Simulation summary

B2 RuAl (Pm-3m), at 2.5 GPa | PBEsol | lattice constant a: 2.965 Å | density ρ: 8.160 g/cc | average nearest-neighbor distance: 2.567 Å | shortest Al–X distance (X in the first shell): 2.567 Å | d_max from Al to its first coordination shell: 2.567 Å | volumetric strain: -1.105 %; vs observed: RuAl (Pm-3m) at ambient pressure: a = 2.992 Å (diffraction); RuAl (CsCl type (B2), Pm-3m) at ambient pressure: density 7.87 g/cm³ (theoretical density)
TaWSi4 (Cmmm), Ti substituting for Ta, 1 in 6 | PBEsol | lattice constant a: 4.562 Å | length of lattice vector b: 7.966 Å | c-axis length: 4.558 Å | average bond length at the dopant site (10 nearest neighbors): 2.622 Å | change in cell volume per atom: -0.331 %
MgMoN2 (magnesium molybdenum nitride) (P63/mmc), at 8 GPa | PBEsol | lattice constant a: 2.873 Å | c-axis length: 10.39 Å | density ρ: 6.627 g/cc | average nearest-neighbor distance: 2.100 Å | shortest Mg–X distance (X in the first shell): 2.120 Å | d_max from Mg to its first coordination shell: 2.120 Å; vs observed: MgMoN2 (P63/mmc) at ambient pressure: a = 2.911, c = 10.55 Å (298 K, diffraction)
In2CrNiO6 (indium chromium nickel oxide) (P21/c) | PBE+U | lattice constant a: 5.221 Å | length of lattice vector b: 5.414 Å | c-axis length: 9.260 Å | lattice parameter β (conventional cell): 123.4 degrees
zinc-blende InP (F-43m), +2% uniaxial strain along [111] | PBEsol | lattice constant a: 5.896 Å | density ρ: 4.728 g/cc | average nearest-neighbor distance: 2.548 Å | shortest P–X distance (X in the first shell): 2.548 Å | d_max from P to its first coordination shell: 2.567 Å | average transverse strain: -0.447 %; vs observed: unstrained InP (cubic -43m, F-43m): density 4787 kg/m³, or 4.787 g/cm³; unstrained InP (cubic, F-43m): a = 5.87 Å (single crystal)
CrB-type NbB (Cmcm) | PBEsol | lattice constant a: 3.278 Å | length of lattice vector b: 8.689 Å | c-axis length: 3.152 Å | density ρ: 7.674 g/cc | average nearest-neighbor distance: 2.136 Å; vs observed: a = 3.298, b = 8.724, c = 3.166 Å (diffraction, on the paper's own axes), density 7.5 g/cm³ (theoretical (X-ray) density)
B2AsSb (P-4m2) | PBEsol | lattice constant a: 3.535 Å | c-axis length: 5.022 Å | density ρ: 5.777 g/cc | average nearest-neighbor distance: 2.140 Å | shortest Sb–X distance (X in the first shell): 2.228 Å | d_max from Sb to its first coordination shell: 2.228 Å
antifluorite Li2Se | PBEsol | lattice constant a: 5.947 Å | density ρ: 2.933 g/cc | average nearest-neighbor distance: 2.575 Å; vs observed: a = 6.005 Å (antifluorite), density 2.91 g/cm³
B1 ScS | PBEsol | lattice constant a: 5.146 Å | density ρ: 3.753 g/cc | average nearest-neighbor distance: 2.573 Å | shortest S–X distance (X in the first shell): 2.573 Å | d_max from S to its first coordination shell: 2.573 Å; vs observed: a = 5.199 Å (NaCl type, 298 K), density 3.66 g/cm³ (x-ray)
antifluorite Li2S | PBEsol | lattice constant a: 5.655 Å | density ρ: 1.687 g/cc | average nearest-neighbor distance: 2.449 Å; vs observed: a = 5.71 Å (fluorite, X-ray diffraction), density 1.63 g/cm³ (fluorite, X-ray)
GaBP2 (P-4m2), at 3 GPa | PBEsol | lattice constant a: 3.442 Å | c-axis length: 5.097 Å | density ρ: 3.918 g/cc | average nearest-neighbor distance: 2.086 Å | shortest B–X distance (X in the first shell): 2.023 Å | d_max from B to its first coordination shell: 2.023 Å
rock-salt CaO (Fm-3m) | PBEsol | lattice constant a: 4.768 Å | density ρ: 3.436 g/cc | average nearest-neighbor distance: 2.384 Å | shortest O–X distance (X in the first shell): 2.384 Å | d_max from O to its first coordination shell: 2.384 Å; vs observed: a = 4.8 Å (cF8), density 3.35 g/cm³ (theoretical density)
rock-salt PbTe (Fm-3m) | PBEsol | lattice constant a: 6.435 Å | density ρ: 8.346 g/cc | average nearest-neighbor distance: 3.217 Å | mean nearest-neighbour (NN) distance of lead for a coordination number of 6: 3.217 Å; vs observed: a = 6.454 Å (fcc, 298 K), density 8.16 g/cm³ (300 K)
Au (Fm-3m), at 4 GPa | PBEsol | lattice constant a: 4.052 Å | density ρ: 19.66 g/cc | average nearest-neighbor distance: 2.865 Å | shortest Au–X distance (X in the first shell): 2.865 Å | d_max from Au to its first coordination shell: 2.865 Å | volumetric strain: -2.139 %; vs observed: Au (Fm-3m) at ambient pressure: density 19.32 g/cm³ (cast); Au (fcc, Fm-3m) at ambient pressure: a = 4.08 Å
Al3P2Sb (I-4m2) | PBEsol | lattice constant a: 4.034 Å | c-axis length: 17.05 Å | density ρ: 3.169 g/cc | average nearest-neighbor distance: 2.436 Å | shortest Sb–X distance (X in the first shell): 2.605 Å | d_max from Sb to its first coordination shell: 2.605 Å
Ni-Al compound NiAl3 (R-3m) | PBEsol | lattice constant a: 2.836 Å | c-axis length: 24.50 Å | density ρ: 4.076 g/cc | average nearest-neighbor distance: 2.532 Å; vs observed: NiAl3 (ε, Pnma): density 3.95 g/cm³